Q: What does r2SCAN+D4 give for rhombohedral indium gallium aluminum arsenide In₃GaAlAs₅ (space group R3m, rhombohedral)?
A: The harmonic average of the effective mass of holes over crystal directions is 0.085 m_0.

Q: What does DFT-PBEsol give for orthorhombic BiSbO₃ (space group Pna2₁, orthorhombic) (-1.5% uniaxial strain along [100])?
A: The lowest zone-center optical phonon frequency (negative if imaginary) is 32.75 cm-1, the mean high-frequency relative permittivity is 5.707 and the directionally averaged long-wavelength refractive index is 2.389.

Task: estimate the DFT (r2SCAN) result for orthorhombic titanium tungsten silicide TiW₂Si₆ (space group C222, orthorhombic).
Answer: bulk modulus B0 206 GPa

Task: estimate the r2SCAN with HSE06 band edges result for F on O's site in Cs3IO5 (space group Cmcm) (site 8g at 0.19 0.75 0.25, in equilibrium with the phases into which the crystal would decompose).
Answer: formation energy ΔEf with the Fermi level at the center of the bandgap 1.25 eV

Q: What does r2SCAN with HSE06 band edges give for a Geᵢ center in tetragonal Al₂GeSe (space group I4̄2d, tetragonal)?
A: The zero-phonon line energy E_ZPL for capture of a hole by the defect with charge 0 is 1.02 eV, the E_rel (h⁺ capture at q = 0) is 0.32 eV, the average phonon energy ⟨ħω⟩ for hole trapping at a defect of charge 0 is 25 meV, the S (Huang–Rhys, lower bound) for h⁺ capture at q = 0 is 12.8, the classical barrier for nonradiative hole capture in charge state 0 is 0.39 eV and the peak photon energy emitted if hole capture by the 0 charge state is radiative is 0.70 eV.

Q: What does r2SCAN+rVV10 give for cubic Pd (100) on a cubic MgSe (100) substrate?
A: The shortest interatomic distance across the interface is 2.60 angstrom and the interface dipole (ID) is 1.60 eV.

Task: estimate the DFT-PBEsol result for alpha-quartz GeO₂ (space group P3₁21, trigonal) (+6.75% shear strain between [1-100] and [11-20]).
Answer: lowest zone-center optical phonon frequency (negative if imaginary) 111.7 cm-1, mean high-frequency relative permittivity 3.217 and directionally averaged long-wavelength refractive index 1.794
In experiments on unstrained GeO2 (P42/mnm), the electronic permittivity is 4.4 (along c). In experiments on unstrained GeO2 (quartz, P3121), the refractive index is 1.735.

Q: What does DFT (r2SCAN) give for hexagonal Nb₄C₃As (space group P6₃/mmc, hexagonal)?
A: The mean Bader effective charge QB of Nb is 1.66 e, the mean Bader effective charge QB of C is -1.85 e and the mean Bader effective charge QB of As is -1.08 e.

Task: estimate the r2SCAN+U result for brownmillerite-type Ca₂MnFeO₅.
Answer: one-dimensional rms displacement of Ca atoms at 298 K 0.086 angstrom, one-dimensional rms displacement of Mn atoms at 298 K 0.066 angstrom, one-dimensional rms displacement of Fe atoms at 298 K 0.072 angstrom and one-dimensional rms displacement of O atoms at 298 K 0.089 angstrom

Task: estimate the DFT-PBEsol result for tetragonal Sr₄ZnCdPb₄O₂S₁₂ (space group P4̄, tetragonal).
Answer: lowest zone-center optical phonon frequency (negative if imaginary) 37.99 cm-1

Q: What does r2SCAN+SOC give for tetragonal magnesium gallium aluminum telluride MgGaAlTe₄ (space group I4̄, tetragonal)?
A: The undoped a-axis Seebeck coefficient at 900 K is -304 uV/K and the Seebeck tensor component Scc at 900 K without doping is -293 uV/K.

Task: estimate the hybrid DFT (HSE06) result for orthorhombic thallium hafnium oxide Tl₂HfO₃ (space group Cmcm, orthorhombic).
Answer: calculated direct gap Eg^dir 3.33 eV

Task: estimate the hybrid DFT (HSE06) result for a K_Ba center in trigonal barium bismuth oxide BaBi₂O₆ (space group P3̄1m, trigonal).
Answer: trap level Et − Ev (+1/-1) 0.94 eV and trap depth Ec − Et (+1/-1) 1.88 eV

Task: estimate the r2SCAN+SOC result for electron transport in monoclinic Li₂TeO₃ (space group C2/c, monoclinic).
Answer: Seebeck coefficient at 600 K and a carrier concentration of 1e+18 cm⁻³ -688 uV/K, Seebeck coefficient at 600 K and a carrier concentration of 1e+19 cm⁻³ -489 uV/K, Seebeck coefficient at 600 K and a carrier concentration of 1e+20 cm⁻³ -291 uV/K and Seebeck coefficient at 600 K and a carrier concentration of 1e+21 cm⁻³ -95 uV/K

Task: estimate the DFT (r2SCAN) result for Nd3CuGe3 (space group C2/m).
Answer: ρ 7.38 g cm⁻³, energy above the lowest-energy combination of other phases 41 meV per atom and N(EF) 0.29 per eV per atom

Task: estimate the AM05 result for tetragonal intermetallic Sc₃TiNi₂ (space group P4/mmm, tetragonal).
Answer: DOS near EF (about ±0.4 eV) 1.042 states/eV per atom

Task: estimate the r2SCAN+rVV10 result for a (001)-oriented surface of orthorhombic BiSb₃S₆ (space group Pmc2₁, orthorhombic) (remark: from the mean of two unlike faces).
Answer: surface EA (semi-local DFT) 4.22 eV and surface semi-local DFT ionization potential (IP) 5.63 eV

Q: What does r2SCAN+U give for rhombohedral zinc manganese indium oxide ZnMnIn₂O₆ (space group R3, rhombohedral)?
A: The V/N is 11 Å³/atom.

Task: estimate the PBEsol+DMFT result for tetragonal zirconium nickel germanide ZrNiGe₂ (space group P4/nmm, tetragonal).
Answer: maximum long-time d-shell magnetic moment in the paramagnetic phase 0.103 μB, maximum instantaneous local moment of a d shell 0.997 μB and quasiparticle mass enhancement factor m*/mb 1.182

Q: What does hybrid DFT (HSE06) give for orthorhombic AlSBr (space group Pca2₁, orthorhombic)?
A: The calculated direct gap Eg^dir is 5.03 eV, the calculated electronic band gap Eg with SOC included is 4.81 eV and the calculated direct band gap with SOC is 4.90 eV.

Task: estimate the hybrid DFT (HSE06) result for tetragonal cesium lithium chloride CsLi₂Cl₃ (space group P4̄m2, tetragonal).
Answer: V/N 26 Å³/atom

Task: estimate the SOGGA result for a neutral V_Sn center in trigonal barium manganese tin oxide Ba₃MnSn₂O₉ (space group P3̄m1, trigonal) (30-atom cell) (remark: doubtful: the moment doesn't fit the electron count, so bands are partly filled on this k-mesh).
Answer: net spin magnetic moment per cell 5.443 μB and highest spin magnetic moment among all atomic sites 2.601 μB

Task: estimate the G0W0 with spin-orbit coupling result for In6AsP5 (space group P31m).
Answer: calculated band gap Eg 1.3 eV

Task: estimate the MACE-MPA-0 (machine-learned potential) result for monoclinic indium gold antimonide InAu₂Sb (space group Pm, monoclinic).
Answer: V/N 23 Å³/atom

Q: What does DFT (r2SCAN) give for tetragonal Nd₂Fe₂O₃Se₂ (space group I4/mmm, tetragonal)?
A: The DOS effective mass md* of the conduction band is 11 m_0, the effective conduction band density of states (300 K) is 8.6e+20 cm^-3, the ΔE to next CB (same spin) is 0.42 eV, the valence-band hole effective mass is 5.5 m_0, the density of states effective mass of holes is 6.5 m_0 and the Nv at 300 K is 4.2e+20 cm^-3.

Task: estimate the r2SCAN+rVV10 result for monoclinic strontium palladium antimonide Sr₂PdSb₂ (space group C2/m, monoclinic).
Answer: N_4d(EF) of Sr in states/(eV·Sr atom) 0.25, N_4d(EF) of Pd in states/(eV·Pd atom) 0.12, N_5s(EF) of Sb in states/(eV·Sb atom) 0.024 and N_5p(EF) of Sb in states/(eV·Sb atom) 0.37

Q: What does r2SCAN+rVV10 give for Sn-119 Moessbauer spectrometry of monoclinic cadmium tin chloride CdSnCl₄ (space group P2/m, monoclinic)?
A: The Sn isomer shift relative to CaSnO₃ or SnO₂ is 4.40 mm/s, the Mössbauer quadrupole splitting of tin is -0.33 mm/s, the main component Vzz of the EFG tensor at Sn is 3.64 ×10²¹ V/m² and the (Vxx − Vyy)/Vzz at the Sn site is 0.75.

Q: What does DFT (r2SCAN) give for Ir3PdGa4 (space group P4/mmm)?
A: The mean Bader effective charge QB of Ir is -0.93 e, the mean Bader effective charge QB of Pd is -0.44 e and the mean Bader effective charge QB of Ga is 0.81 e.

Task: estimate the DFT (r2SCAN) result for tetragonal Ta₂Mn₂Ir₂GaAl (space group P4̄m2, tetragonal).
Answer: K/G 1.89, speed of longitudinal sound waves 5.55 km/s, sound velocity vT (shear mode) 3.09 km/s, Debye-averaged speed of sound 3.44 km/s, Debye temperature (ΘD) 424 K and amorphous limit of the lattice thermal conductivity 1.1 W/mK

Q: What does DFT (r2SCAN) give for hexagonal BaIn(BO₃)F₂ (space group P6₃/m, hexagonal) (at 300 K)?
A: The phonon frequency below which 50% of the heat is carried for a grain size of 100 nm is 65 cm-1 and the phonon frequency below which 90% of the heat is carried for a grain size of 100 nm is 324 cm-1.

Task: estimate the DFT (r2SCAN) result for hexagonal intermetallic Hf₂Be₁₇ (space group P6₃/mmc, hexagonal).
Answer: wavelength at the reflectance minimum 550 nm and reflectivity at the bottom of the spectral dip 49 %

Task: estimate the r2SCAN+rVV10 result for orthorhombic lithium silver strontium chloride LiAgSrCl₄ (space group Imma, orthorhombic).
Answer: calculated band gap Eg 3.6 eV